{"compound": "MnSn2", "space_group": "#140", "method": "optB88-vdW", "Mn spin magnetic moment ms [Bohr magnetons]": 2.69, "measured": "ordered moment = 2.33 μB (for Mn, neutron diffraction)"}
{"compound": "BaMnO3", "space_group": "P63mc", "method": "B3LYP", "Mn spin magnetic moment ms [Bohr magnetons]": 2.51, "measured": "BaMnO3 (hexagonal, P63/mmc): ordered moment = 3 μB (for Mn, 1.8 K)"}
{"compound": "orthopyroxene MnGeO3", "method": "optB88-vdW", "Mn spin magnetic moment ms [Bohr magnetons]": 4.03, "measured": "ordered moment = 4.27 μB (orthopyroxene (enstatite type), for Mn, 4.2 K, first Mn sublattice, neutron diffraction)"}
{"compound": "Mn2O3", "space_group": "Pbca", "method": "HSE06+D3", "Mn spin magnetic moment ms [Bohr magnetons]": 3.35, "measured": "ordered moment = 3.1 μB (for Mn, 2 K, neutron powder diffraction)"}
{"compound": "C1b MnPtSn", "method": "B3LYP", "Mn spin magnetic moment ms [Bohr magnetons]": 4.35, "measured": "ordered moment = 3.52 μB (cubic half-Heusler, for Mn, 2 K, powder neutron diffraction)"}